First-principles data

We ran DFT (r2SCAN) on orthorhombic ScZrZn4 in Immm, no. 71 and found that its L* is 75, its CIE 1976 a* coordinate is 3, its colour coordinate b* is 7 and its chroma (C*_ab) is 7.
When orthorhombic BaFeO3 in Cmcm, no. 63 is calculated with r2SCAN+U, the bulk modulus (K) is 93.5 GPa. Experiment gives BaFeO3 (Pm-3m) a bulk modulus of 120 GPa (powder X-ray diffraction in a diamond-anvil cell to 50 GPa).